When BaHf(PO4)2 in C2/m is calculated with an estimate of Ce³⁺'s light (r²SCAN+U ΔSCF and a learned potential's force constants), the Ce(III) luminescence Stokes shift (est.) is 0.10 eV and the est. emission FWHM per band (Ce³⁺ doublet, 300 K) is 126 meV.